{"formula": "Hf₅N₄", "sg": "R-3m", "xc": "DFT-r2SCAN", "remark": "elastically unstable", "elastic tensor component C11 [GPa]": 392, "elastic tensor component C12 [GPa]": 170, "elastic tensor component C13 [GPa]": 152, "elastic tensor component C33 [GPa]": 401, "elastic tensor component C44 [GPa]": -10.9, "elastic tensor component C14 [GPa]": -53.2}
{"formula": "Li₃GaN₂", "sg": "Ia-3", "xc": "DFT-r2SCAN", "maximum polar LO phonon wavenumber [1/cm]": 765}
{"formula": "TiNiPt6", "sg": "P4/mmm", "xc": "DFT-r2SCAN", "bulk modulus B [GPa]": 244}
{"formula": "Cu₂AuSn₂", "sg": "P3m1", "case": "at 3 GPa", "xc": "DFT-HSE06", "lowest optical-branch frequency at the BZ center (negative for an imaginary mode) [1/cm]": 44.02}
{"formula": "Ca₂Si₅N₈", "sg": "P2₁", "xc": "r2SCAN+U ΔSCF, scaled to measurement", "estimated E_abs (Ce³⁺, lowest 4f→5d) [eV]": 2.77}
{"formula": "ordered BeSn₀.₅Ge₀.₅P₂", "sg": "I-4", "xc": "DFT-r2SCAN", "E_form [eV atom⁻¹]": -0.31}
{"formula": "Ba₄Sb₂O", "sg": "Pcca", "xc": "DFT-r2SCAN", "bulk modulus B [GPa]": 25}
{"formula": "CdIn₂GeAs₄", "sg": "I-42m", "case": "O substituting for As", "xc": "DFT-HSE06", "(+/0) CTL above the VBM [eV]": 0.47, "donor ionization energy (+/0) [eV]": 0.00}
{"formula": "Y₂MnAg", "sg": "P4/mmm", "xc": "DFT-r2SCAN", "magnetization [T]": 0.46, "spin polarization ratio at the Fermi level [%]": -26}
{"formula": "BaFe₂(PO₄)₂", "sg": "P1", "case": "at 600 K", "xc": "r2SCAN+U", "median velocity of phonons carrying heat along the worst-conducting direction [km/s]": 1.8, "median τ_ph (heat carriers, lowest-κ direction) [ps]": 3.2}
{"formula": "Zr3CoNiIrAl3", "sg": "P-6", "xc": "DFT-r2SCAN", "G [GPa]": 65.4, "E-modulus [GPa]": 172, "Poisson's ratio": 0.31, "crystallographic density D_x [g/cm^3]": 7.52, "bulk modulus [GPa]": 153, "universal anisotropy": 2.4}
{"formula": "Ba2Pt3CuZn4", "sg": "P-4m2", "xc": "DFT-r2SCAN", "density of states at the Fermi level [per eV per atom]": 0.36}
{"formula": "PdIn", "sg": "Pm-3m", "xc": "DFT-PBEsol", "E_form [eV atom⁻¹]": -0.53, "lab value": "formation enthalpy = -122.8 kJ/mol, or -0.6364 eV/atom (powder, 320 K, liquid-tin solution calorimetry)"}
{"formula": "Pt₃AgCu₂Al₂", "sg": "Pmmm", "xc": "DFT-r2SCAN", "E_form [eV atom⁻¹]": -0.57}
{"formula": "RbHB2P2O9", "sg": "P21/c", "xc": "DFT-r2SCAN", "rubidium phonon band centre [1/cm]": 62, "hydrogen phonon band centre [1/cm]": 1420, "boron phonon band centre [1/cm]": 835, "phosphorus phonon band centre [1/cm]": 657, "oxygen phonon band centre [1/cm]": 566}
{"formula": "Sc5Rh6Al", "sg": "Immm", "xc": "DFT-r2SCAN", "zz component of the Al electric-field-gradient tensor in its principal axis system [×10²¹ V/m²]": 0.19, "quadrupole asymmetry parameter for aluminum": 0.56, "abs(C_Q) for Al [MHz]": 0.673, "highest ν_NQR(Al) [MHz]": 0.192}
{"formula": "C12H16Cl2CuN4O4", "sg": "P21/c", "xc": "r2SCAN+rVV10", "net magnetic moment μ [μB/atom]": 0.03}
{"formula": "ordered MgIn₀.₅Ga₁.₅", "sg": "C2/c", "xc": "DFT-r2SCAN", "ρλ product along the least favorable axis [×10⁻¹⁶ Ω m²]": 11.0}
{"formula": "rutile FeF₂", "xc": "revPBE", "spin magnetic moment of Fe [μ_B]": 3.35, "lab value": "ordered moment = 4 μB (for Fe, 23 K)"}
{"formula": "ScCo₄Ga₃", "sg": "P4/mmm", "xc": "DFT-r2SCAN", "avg. spin mag. moment per Co (own + induced) [μ_B]": 0.61}
{"formula": "ZnScRhO₄", "sg": "Imma", "case": "free holes", "xc": "HSE06 + spin-orbit coupling", "Seebeck coefficient at 600 K and a carrier concentration of 1e+18 cm⁻³ [μV K⁻¹]": 703, "Seebeck coefficient at 600 K and a carrier concentration of 1e+19 cm⁻³ [μV K⁻¹]": 506, "Seebeck coefficient at 600 K and a carrier concentration of 1e+20 cm⁻³ [μV K⁻¹]": 312, "Seebeck coefficient at 600 K and a carrier concentration of 1e+21 cm⁻³ [μV K⁻¹]": 146}
{"formula": "ordered MgTe₀.₅Se₀.₅", "sg": "I-42d", "case": "at 300 K", "xc": "r2SCAN+rVV10", "phononic part of the thermal conductivity for heat flow along the crystallographic a axis [W/(m·K)]": 10, "lattice thermal conductivity κ_l in the b direction [W/(m·K)]": 10, "κ_L along c [W/(m·K)]": 9.7}
{"formula": "MnAsO₄", "sg": "P2₁/c", "xc": "r2SCAN+U", "electron effective mass [mₑ]": 1.20}
{"formula": "K₂B₁₂H₁₂", "sg": "Fm-3", "xc": "r2SCAN shifted to the HSE06 gap", "long-wavelength refractive index": 1.70, "ε_∞": 2.88, "n(589 nm)": 1.72, "ν_d": 42, "absorption threshold for vertical transitions at α = 1 μm⁻¹ [eV]": 7.40, "theoretical offset of the absorption onset above the band gap [eV]": 0.58}